[PET-OMAD-S (machine-learned potential)] scheelite-type YVO4 in I41/a: mean atomic volume = 11.6 Å3/atom [lab value: YVO4 (I41/amd): volume = 13.28 Å³/atom (diffraction)]